Computed values

According to r2SCAN+rVV10 shifted to the HSE06 gap, Ra3Sb2S8 [P-3m1] has a RI (long-wavelength limit) of 2.26, an ion-clamped dielectric constant of 5.11, a refractive index at a wavelength of 589 nm of 2.38, a double refraction at long wavelengths of 0.051, a birefringence at 589 nm of 0.026 and an E_onset (direct absorption, α = 1/μm) of 2.70 eV.
According to PBEsol, the point defect V(Ti)^{0} (site 2 of 2) in Ti4GeC2P [P-6m2, #187] (32-atom supercell) has a density of states within about 0.4 eV of the Fermi energy of 0.448 states/eV per atom.
According to r2SCAN, Y2Ti4Al3C3 [C2/c, #15] has a (ρλ)_max (worst transport axis) of 78.5 ×10⁻¹⁶ Ω m².
At the r2SCAN level, HfZn [Pm-3m, #221] shows an intrinsic resistivity at 300 K of 20 uOhm cm.
At the r2SCAN level, a Sc6PS5(1 0 -1) slab [C2/m, #12] (top layer Sc6PS5, then Sc6PS5) shows a surface energy per unit area of 0.7 J m-2.
According to PBEsol, ZrIrZn [Cmcm, #63] has an incompressibility of 178 GPa.
At the PBEsol level, Nb2AgRuIr2Cu2 [Pmmm, #47] (2/2 superlattice) shows a calculated VBM–CBM gap of 0.0 eV.
According to LDA, PuGa [I4/mmm, #139] (remark: doubtful: it relaxed to a cell whose proportions differ from the given one's by over 8%) has a ΔEf of -0.4 eV/atom.
At the r2SCAN level, TaNi7 [I4/mmm, #139] shows a root-mean-square Fermi speed ⟨v_F²⟩^(1/2) of 1.68 10⁵ m/s, an ωp,a of 3.11 eV, an intraband plasma frequency for b-axis polarisation of 3.11 eV and a plasma energy along the c direction of 2.47 eV.
According to r2SCAN+U, Cs2NiPuO6 [C2/m, #12] has an E_hull of 134 meV per atom, a calculated density of 5.71 g/cm³ and an E_form (SOC) of -1.981 eV/atom.
According to r2SCAN+rVV10, C13H16O2 [P-1, #2] has an effective mass of electrons at an angle of 23° to the normal of the (100) plane of 9.6 m_0, an electron effective mass along an axis tilted 19 degrees from [110] of 20 m_0 and an electron effective mass along an axis tilted 6 degrees from [01−1] of 27 m_0.
According to r2SCAN+U, Cu2FeAlO4 [P-3m1, #164] has a single-axis rms displacement u_rms (Cu, 298 K) of 0.097 angstrom, a single-axis rms displacement u_rms (Fe, 298 K) of 0.069 angstrom, a single-axis rms displacement u_rms (Al, 298 K) of 0.062 angstrom and a single-axis rms displacement u_rms (O, 298 K) of 0.069 angstrom.
According to r2SCAN, YFeIrGe2 [I-4m2, #119] has a Curie-Weiss temperature θCW of -651 K.
At the r2SCAN with spin–orbit coupling level, holes in KNa3WO5 [C2/m] (remark: The holes are so heavy that they may hop rather than move in bands, which the calculation assumes) shows a Seebeck coefficient at 600 K and a carrier concentration of 1e+18 cm⁻³ of 814 μV/K, a Seebeck coefficient at 600 K and a carrier concentration of 1e+19 cm⁻³ of 615 μV/K, a Seebeck coefficient at 600 K and a carrier concentration of 1e+20 cm⁻³ of 417 μV/K and a Seebeck coefficient at 600 K and a carrier concentration of 1e+21 cm⁻³ of 217 μV/K.
According to HSE06, C10H18P2Pb [C2/c] has a calculated VBM–CBM gap of 2.6 eV.
According to r2SCAN, DyIr3B2 [P6/mmm, #191] (remark: metallic, and in good metals electrons carry most of the heat) has a K/μ of 1.97, a longitudinal acoustic velocity of 5.32 km/s, a transverse acoustic velocity of 2.93 km/s, a mean sound velocity vm of 3.26 km/s, a ΘD of 410 K and a κ_min of 1.1 W/mK.
According to Boltzmann equation in r2SCAN, Mn3CrSe6 [R-3] (temperature: 300) has a mean fractional phonon linewidth ⟨Γ/ω⟩ at T = 300 K from r²SCAN of 2.6 % and a relative coherence contribution to the lattice thermal conductivity at 300 K (r2SCAN) of 9.18 %.
According to r2SCAN, NaAg3O2 [Ibam, #72] has a principal EFG component Vzz at the Na site of -0.63 ×10²¹ V/m², an asymmetry parameter of the electric field gradient at Na of 0.24, an unsigned quadrupole coupling constant (QCC) of Na of 1.59 MHz, a maximum sodium nuclear quadrupole resonance (NQR) frequency of 0.801 MHz, a principal EFG component Vzz at the O site of 3.28 ×10²¹ V/m² and an asymmetry parameter of the electric field gradient at O of 0.96.
According to r2SCAN, YGaAl2 [P4/mmm, #123] has a ΔEf of -0.5 eV/atom.
According to r2SCAN, Ti4Mn3Cu [Pmmm, #47] has a ratio of absorption cross-section to particle volume for a small sphere suspended in water at wavelengths of 400 to 700 nm of 15 μm²/μm³ and a ratio of absorption cross-section to particle volume for a small sphere suspended in water at wavelengths of 700 to 1350 nm of 6.8 μm²/μm³.
As measured, C28H16N2 (C2/c) at ambient pressure has a volume of 10.38 Å³/atom (190 K, diffraction). At the r2SCAN+D3(BJ) level, C28H16N2 [C2/c, #15] (external pressure of 6 GPa) shows a volume of 8 Å³/atom.
According to r2SCAN, the (1 1 0) surface plane of SrLaO2(O2) [Cm, #8] (top layer Sr, then O) has a work function of 2.9 eV.
According to r2SCAN, NbCrGaC [P-6m2, #187] has a mean Bader basin volume V_Bader of Nb of 13.7 Å^3, a mean Bader basin volume V_Bader of Cr of 9.9 Å^3, a mean Bader basin volume V_Bader of Ga of 18.3 Å^3 and a mean Bader basin volume V_Bader of C of 10.6 Å^3.
According to vdW-DF2, TaMoCN [P3m1, #156] (P3m1 atomic arrangement with 12% mixed pairs) has a density of states within about 0.4 eV of the Fermi energy of 0.345 states/eV per atom.